Simulation summary

Crystal, Symmetry, System, Functional, Remark, Result, measured
ZrGeO4, I41/a, Al on Ge's site, r2SCAN with HSE06 band edges, -, emission width at 300 K (electron capture at charge 0) 0.67 eV, -
Cd(CH4N2S)2(SCN)2·2H2O, P-1, -, r2SCAN+rVV10, -, mean on site force constant (Cd) 86 N/m; mean on site force constant (C) 775 N/m; mean on site force constant (O) 533 N/m; mean on site force constant (N) 787 N/m; mean on site force constant (H) 265 N/m; mean on site force constant (S) 216 N/m, -
La6MoO12, R-3, interstitial Mo, r2SCAN with HSE06 band edges, further charges may be stable, zero phonon line (electron capture at charge +6) 1.92 eV; relaxation energy (electron capture at charge +6) 1.09 eV; classical barrier to nonradiative capture (electron capture at charge +6) 0.16 eV; emission peak if radiative (electron capture at charge +6) 0.83 eV, -
Sr4PbS5, I4/m, -, PET-OMat-S (machine-learned potential), without LO-TO splitting, top optical phonon 215 cm⁻¹, -
PdNiInSn, P4mm, -, DFT (r2SCAN), -, density of states within about 0.2 eV of the Fermi level 0.362 states/eV per atom; mean Fermi velocity 6.891 10⁵ m/s, -
Cs2Mg(SCN)4·2H2O, C2/c, -, r2SCAN+rVV10 and r2SCAN, -, electron Frohlich coupling 5.17; electron polaron binding 164 meV; hole Frohlich coupling 17.3; mean longitudinal polar phonon 31 meV, -
Ba3YMnS6, R-3c, -, r2SCAN+rVV10, -, energy of formation -2.15 eV per atom, -
Fm-3m YN(100)/I4/mmm BaO2(001), -, -, r2SCAN+rVV10, -, work of separation 0.54 J/m²; shortest distance across 2.82 Å; interface dipole 0.47 eV, -
Ga2AsP(001)–NiAl interface, -, -, DFT (r2SCAN), -, interface energy 1.29 J/m², -
chalcopyrite AgInS2, I-42d, electrons, r2SCAN with spin–orbit coupling, "The undoped crystal's own electrons and holes change the coefficient by 10 μV/K or more up to 10¹⁸ per cm³ at 900 K, and the second set's often at heavier doping and lower temperature too. Those values hang on the gap, and on giving electrons and holes the same relaxation time. r2SCAN usually makes a gap too narrow. HSE06 gives these bands a gap of 1.48 eV", highest power factor over relaxation time (300 K) 1.4 ×10¹⁰ W/(m K² s); highest power factor over relaxation time (600 K) 3.9 ×10¹⁰ W/(m K² s); highest power factor over relaxation time (900 K) 7.1 ×10¹⁰ W/(m K² s), -
I4_122 CdAs2(100)/R-3c Al2O3(0001), -, -, r2SCAN+rVV10, -, work of separation 0.91 J/m²; shortest distance across 2.32 Å; interface dipole 1.38 eV, -
TmAgPb, P-62m, (11-22) facet, DFT (r2SCAN), -, surface energy 1.05 J/m², -
Pm-3m KMgH3(110) on Fd-3m ZnGa2O4(110), -, -, r2SCAN+rVV10, -, work of separation 2.10 J/m²; shortest distance across 1.64 Å; interface dipole -2.07 eV, -
low-cristobalite GaPO4, -, -, an optimally tuned hybrid with spin-orbit coupling, -, calculated band gap 8.81 eV, GaPO4 (P3121): band gap 7.1 eV
Th6PSe3S2, C2/m, -, r2SCAN+rVV10, -, reflectance (450 nm) 25 %; reflectance (550 nm) 63 %; reflectance (633 nm) 73 %; reflectance (650 nm) 75 %, -
MnGa2, P4/mmm, -, DFT (r2SCAN), -, highest mode slope 6.7 cm-1/GPa; highest mode Gruneisen parameter 1.83; least Gruneisen parameter of modes from 50 cm-1 1.3; bulk modulus 81 GPa, -
AtI, Cmcm, -, r2SCAN+rVV10, -, electron mass (along b) 0.72 m_e; electron mass (along c) 0.76 m_e; electron mass (along a) 2.7 m_e, -
Sc4Te5Se, C2/m, evaluated at temperature T = 600 K, r2SCAN+rVV10, -, lattice thermal conductivity 1.4 W/(m K); isotopically pure lattice thermal conductivity 1.4 W/(m K); lattice thermal conductivity in 100 nm grains 1.1 W/(m K); lattice thermal diffusivity 0.94 mm²/s; isochoric heat capacity 1.44 MJ/(m³ K); heat capacity weighted anharmonic linewidth percent of frequency 4.1, -
ThCl4, I4_1/a, -, r2SCAN+rVV10, -, mean Bader charge (Th) 2.64 e; mean Bader charge (Cl) -0.66 e, -
BaTe2, I4/mcm, -, DFT (r2SCAN), -, Frohlich binding (hole) 15 meV; Frohlich binding (electron) 16 meV, -
Cs2PdICl3, Amm2, -, r2SCAN+rVV10, -, mean Bader charge (Cs) 0.86 e; mean Bader charge (Pd) 0.51 e; mean Bader charge (I) -0.38 e; mean Bader charge (Cl) -0.61 e, -
Hg3UTe2Cl6, P2_1/c, -, r2SCAN+rVV10 shifted to the HSE06 gap, -, onset of direct absorption at 1 per μm 4.03 eV; calculated onset above band gap 0.89 eV; onset of direct absorption at 10 per μm 5.44 eV; direct absorption at 589 nm 0.00 per μm; efficiency of an ideal solar cell 0.5 μm thick by direct absorption 0.6 %, -
LiVP2O7, P21, -, r2SCAN+U, -, site moments (V) 1.55 μB, -
ZnGeO3 ilmenite, -, "Cu_Zn defect, sublattice concentration 1/8", DFT-PBEsol, -, substitution energy 2.52 eV, -
MgNiCuIn, F-43m, -, DFT (r2SCAN), -, elastic constant (C11) 134 GPa; elastic constant (C12) 94.3 GPa; elastic constant (C44) 80.0 GPa, -
LiPd2, Fd-3m, -, DFT-PBEsol, -, density 7.532 g/cm³; mean distance to the nearest neighbour 2.726 Å; lattice constant a 7.291 Å; mean distance from the Pd site to its 6 nearest neighbours 2.578 Å, -
clinopyroxene MgGeO3, C2/c, "Fe on Mg's site, site 4e at 0 0.09 0.25, in the growth that favours it most", r2SCAN with HSE06 band edges, -, formation energy with Fermi level at valence band top (charge +2) -2.44 eV; formation energy with Fermi level at valence band top (charge +1) -2.46 eV, -
Ni13OsZn6Ga4, P1, -, DFT (r2SCAN), -, density 9.64 g/cm³; energy above competing phases 66 meV/atom; cohesive energy 3.93 eV/atom; states at Fermi level 0.44 per eV per atom, -
Co4PtPd2Ni3, P4mm, -, hybrid DFT (HSE06), -, calculated band gap 0.00 eV, -
Mg5YPt, Cmcm, "Cu_Mg defect (10-fold site), sublattice concentration 1/30", PET-OMat-S (machine-learned potential), -, substitution energy 0.30 eV, -
CdZn7Se8, F-43m, "inner-shell 3d electrons of Cd atoms, reference: cadmium, in space group 194", DFT (r2SCAN), -, binding energy from the valence band top 404.20 eV; binding energy shift -1.00 eV; initial state part of the shift -1.96 eV; screening part of the shift 0.97 eV, -
Sr2MnPt2, Immm, -, DFT (r2SCAN), -, mean Bader charge (Sr) 1.31 e; mean Bader charge (Mn) 0.39 e; mean Bader charge (Pt) -1.50 e, -